DFT results

## cubic calcium tin fluoride CaSnF$_{6}$ (space group Fm$\bar{3}$m), antimony-on-tin substitution
r²SCAN with HSE06 band edges results
zero-phonon line for hole capture in charge state 0: 5.54 eV
Franck–Condon relaxation energy on hole trapping by the 0 charge state: 2.14 eV
average phonon energy for hole capture in charge state 0: 70 meV
HR factor S, lower limit (h⁺ capture, charge state 0): 30.7
peak emission energy E$_{em}$ for hole capture at charge 0 (if radiative): 3.40 eV

## orthorhombic GaBO$_{3}$ (space group Pnma)
r²SCAN results
mean atomic volume: 8.8 Å3/atom
measured: GaBO3 (R-3c): volume = 8.53 Å³/atom (100 K, diffraction)

## orthorhombic La-Pd-Ga compound La$_{2}$PdGa$_{3}$ (space group Fmmm)
PET-OMat-S (machine-learned potential) results
mean atomic volume: 23.7 Å3/atom

## monoclinic radium tin iodide Ra$_{5}$SnI$_{5}$ (space group C2/m)
r²SCAN+rVV10 results
D(E$_{F}$) with spin-orbit interaction: 0.37 per eV per atom

## orthorhombic PdGeS (space group Pca2$_{1}$), ε$_{biax}$ = +0.75% in the (010) plane
PET-MAD-S 1.6 (machine-learned potential) results
mean atomic volume: 17.5 Å3/atom

## monoclinic In-Ga compound In$_{3}$Ga$_{2}$ (space group C2/c)
r²SCAN results
main component V$_{zz}$ of the EFG tensor at Ga: -4.15 ×10²¹ V/m²
η of the EFG at Ga: 0.46
magnitude of C$_{Q}$(Ga): 17.2 MHz
highest zero-field quadrupole resonance frequency of the Ga nuclei: 8.89 MHz

## rhombohedral zirconium gallium carbide Zr$_{5}$Ga$_{2}$C$_{3}$ (space group R$\bar{3}$m)
r²SCAN results
mean on-site interatomic force constant (IFC) for Zr: 244 N/m
mean on-site interatomic force constant (IFC) for Ga: 68 N/m
mean on-site interatomic force constant (IFC) for C: 209 N/m

## rock-salt YN, structure from r2SCAN relaxation
DD-RSH-CAM with spin-orbit coupling results
theoretical E$_{g}$^dir: 1.49 eV
measured: smallest direct gap = 1.45 eV (powder, optical absorption edge)

## tetragonal La-Pt-Zn-Ga compound La$_{2}$Pt$_{3}$ZnGa$_{4}$ (space group P$\bar{4}$m2)
r²SCAN results
optical dielectric constant (real part, 633 nm): -4.9
imaginary part of the relative permittivity at 633 nm: 15

## C10H8CaCuO11 (space group C2/c)
r²SCAN+rVV10 results
N$_{v}$ at room temperature: 5.8e+20 cm^-3
VB1–VB2 splitting in the spin channel of the VBM: 0.00 eV
energy separation between the spin-up and spin-down valence-band maxima: 0.06 eV

## AsSe2Tl (space group P2_1/c, No. 14)
PBE+D3 results
ΔH$_{f}$: -0.22 eV/atom

## FeCo3 (space group P4/mmm)
r²SCAN results
logarithmic volume derivative of the magnetic moment: 0.42
bulk modulus B: 207 GPa

## tetragonal Ta-V-W compound Ta$_{2}$VW$_{3}$ (space group P4/mmm)
r²SCAN results
shear modulus μ: 63.8 GPa
tensile modulus: 177 GPa
Poisson's ratio: 0.38
crystal density: 16.6 g cm⁻³
bulk modulus B: 256 GPa
universal anisotropy index (5G_V/G$_{R}$ + K$_{V}$/K$_{R}$ − 6): 0.31

## Si2BAs (space group I-42d), (101) surface, ending in As over Si, from the bulk band edges
HSE06 results
surface IP: 5.45 eV

## SnF$_{4}$(001) on top of InP(100)
r²SCAN+rVV10 results
minimum interfacial distance: 2.10 Å
interface dipole barrier: 1.45 eV

## monoclinic copper selenide Cu$_{2}$Se (space group C2/m)
r²SCAN+rVV10 results
CIELAB lightness L*: 69
a* coordinate in CIELAB color space: 2
CIELAB b* (+ yellow, − blue): 7
C* (CIELAB color): 7